Computed values

Compound; Symmetry; System; experimental value; Theory; Remark; ε_s
monoclinic AgInAl4Te8; C2, #5; -; -; r2SCAN and r2SCAN+rVV10; -; 10
orthorhombic CsCdAuS2; Cmme, #67; -; -; r2SCAN and r2SCAN+rVV10; -; 10
trigonal Sr3Te2Se; P-3m1, #164; -; -; r2SCAN and r2SCAN+rVV10; -; 10
monoclinic zinc pyrophosphate; P21/c, #14; -; Zn2P2O7 (α, C2/c): static permittivity = 7.5 (ceramic, microwave frequency, sintered at 875 C); PBEsol; -; 9
bixbyite In2O3; Ia-3; -; -; r2SCAN; -; 10
rhombohedral C8H2Mn2O6; R-3, #148; -; -; r2SCAN+rVV10 and HSE06; -; 3
zinc-blende ZnS; -; -2% uniaxial strain along [001]; unstrained ZnS (cubic, F-43m): static permittivity = 8 (298 K); PBEsol+U+D3(BJ)-ATM; -; 8
ZrSi2O6; C2/c; -; -; r2SCAN; -; 7
rhombohedral ordered Cd0.25Mg0.75Se; R-3m, #166; -; -; r2SCAN; -; 21
monoclinic CdPb5S6; C2/m, #12; -; -; PBEsol; doubtful; 99
antifluorite lithium telluride; Fm-3m, #225; -0.5% biaxial strain in the (001) plane; -; PBEsol; -; 8
rhombohedral Sc3MoO6; R-3, #148; -; -; r2SCAN+U and HSE06; -; 13
tetragonal Y2TiMoO8; I-4, #82; -; -; PBEsol; -; 19
triclinic Lu2Co(SO4)2(TeO3)2; P-1, #2; -; -; r2SCAN+U and HSE06; -; 8
defect chalcopyrite HgIn2Te4; I-4, #82; -; HgIn2Te4 (defect stannite, I-42m): static permittivity = 9.64 (single crystal, along c, 300 K, infrared reflectivity); r2SCAN and r2SCAN+rVV10; -; 14
Li2O; Pnma; -; Li2O (Fm-3m): static permittivity = 8.06 (by infrared reflectivity, on a single crystal); r2SCAN; -; 13
tetragonal gallium vanadate; I41/a, #88; -; -; r2SCAN+D3(BJ); doubtful: it relaxed to a cell whose proportions differ from the given one's by over 8%; 11
tetragonal KTaN2; I-42d, #122; -; -; r2SCAN; -; 11
SrZr4(PO4)6; R-3; -; -; r2SCAN; -; 11
AgCd2AlS4; I-42m; -; -; r2SCAN; -; 9
BaZnAsF; P4/nmm; -; -; r2SCAN; -; 16
rhombohedral Ni2FeTaO6; R3, #146; -; -; r2SCAN+U and HSE06; -; 19
Mg2Si5O12; P2/c; -; -; r2SCAN; -; 6
Sr10MgRu4O20; I4/m; -; -; r2SCAN and HSE06; -; 32
SrAl2As2; R-3m; -; -; r2SCAN and r2SCAN+rVV10; -; 14
Ca4SiN4; P21/c; -; -; r2SCAN; -; 15
tetragonal ordered ZnTe0.2Se0.8; I-4, #82; -; -; r2SCANh; -; 9
ilmenite-type lithium niobate; R-3, #148; -; LiNbO3 (R3c): static permittivity = 28 (single crystal, along polar axis); r2SCAN; -; 22
monoclinic LaCN2Cl; P21/m, #11; -; -; PBEsol; -; 14
Ca8N4Se; F-43m; -; -; r2SCAN; -; 16
rhombohedral Na3Sn2ClF6; R-3c, #167; -; -; r2SCAN; -; 11
monoclinic ordered Sc0.5Al0.25Ga0.25N; C2/m, #12; +2.4% biaxial strain in the (001) plane, other dimensions held; -; r2SCAN; -; 49